Formula & Space group & Case & Theory & Remark & Computed bandgap [eV] & measured \\
\hline
NaHgCrCl$_{6}$ & P-31c & - & HSE06 & - & 3.84 & - \\
Lu$_{3}$ScGe$_{4}$ & Cm & -2% biaxial strain parallel to (010) & rev-vdW-DF2 & - & 0.00 & - \\
Hf$_{2}$ZrVN$_{4}$ & Pmmm & at 3 GPa & HSE06 & - & 0.00 & - \\
Ga$_{2}$AlAsTe$_{3}$ & Cm & - & GW (G0W0 from r2SCAN) & - & 1.14 & - \\
Fr$_{4}$HgBi$_{2}$ & R-3m & - & HSE06 & - & 0.61 & - \\
Ni12AlP3 & P4/mmm & +1.6% biaxial strain in the (100) plane & HSE06 & - & 0.00 & - \\
Al$_{5}$P$_{3}$As$_{2}$ & C2 & - & DD-RSH-CAM & - & 2.25 & - \\
Hg$_{4}$Zn$_{3}$Te$_{7}$ & R3m & R3m chemical order, 29% hetero-pairs & r²SCAN & doubtful: the gap is so narrow that the bands may be crossed or inverted & 0.08 & - \\
Pb$_{2}$MnPuO$_{6}$ & C2/m & - & HSE06 & - & 2.72 & - \\
MgCd2Zn2Se5 & R3m & - & r2SCAN0 & - & 2.94 & - \\
Na$_{3}$Sr$_{7}$Pt$_{2}$ & Cmmm & - & r²SCAN & - & 0.00 & - \\
Sn$_{3}$Pt$_{2}$S$_{8}$Se$_{2}$ & P3m1 & -1.5% [11-20] uniaxial strain, lateral dimensions fixed & optPBE-vdW & - & 0.31 & - \\
MgLa$_{2}$IrRh$_{2}$Ga$_{4}$ & I2$_{1}$2$_{1}$2$_{1}$ & - & PBEsol & - & 0.00 & - \\
Sr$_{2}$Rh$_{3}$Sb$_{4}$ & Fmmm & - & r²SCAN & - & 0.00 & - \\
Sc$_{7}$InO$_{12}$ & Pm & - & PBEsol & - & 2.63 & - \\
SnSbO$_{2}$Br & Cmcm & - & HSE06 & - & 2.24 & - \\
BaSrW$_{2}$O$_{8}$ & I-4m2 & - & HSE06 & - & 6.12 & - \\
Hf$_{2}$GaC & R-3m & ε_[11-20] = -0.75%, uniaxial & HSE06 & - & 0.00 & - \\
KZrPS5 & C2/m & - & HSE06 & - & 2.68 & - \\
CsSnCl$_{2}$Br & Cm & - & HSE06 & - & 2.46 & CsSnCl2Br (alloy, Pm-3m): band gap 2.42 eV (diffuse reflectance) \\
La6TlIn3 & Pmm2 & - & r²SCAN & - & 0.00 & - \\
NpIr$_{2}$Si$_{2}$ & P4/nmm & (100)-oriented surface, 8.2 Å thick film & r²SCAN & not the ground state & 0.00 & - \\
MnGaRhO$_{6}$ & P4$_{2}$nm & - & HSE06 & - & 0.73 & - \\
Rb2K2SeS & Pmn21 & -1% biaxial strain in the (010) plane & LDA & - & 1.88 & - \\
In4Sb3P & Cm & - & PBEsol+D3(BJ) & - & 0.00 & - \\
AuAgCl$_{6}$ & P312 & +2.25% biaxial (0001) strain at constant perpendicular cell length & HSE06 & - & 1.33 & - \\
Cs$_{2}$RbScF$_{6}$ & - & thin film exposing the (110) face, approximately 13 Å thick, indexed in the unit cell of the ordered structure & HSE06 & - & 7.36 & - \\
zinc-blende magnesium telluride & - & ε_[001] = +2%, uniaxial & HSE12 & - & 3.47 & unstrained MgTe (zincblende, F-43m): band gap 3.4 eV (direct, low temperature) \\
NbTe4Br & C2/c & - & HSE06 & - & 0.69 & - \\
Na$_{2}$LiSbSe$_{4}$ & I-4 & lattice fixed to that of Na$_{2}$LiPSe$_{4}$ & HSE06 & - & 2.25 & - \\
Sc$_{2}$ZrTe$_{4}$ & C2/m & - & r2SCAN+rVV10 & - & 0.00 & - \\
Y4SnPTe2 & Imma & - & HSE03 & - & 0.00 & - \\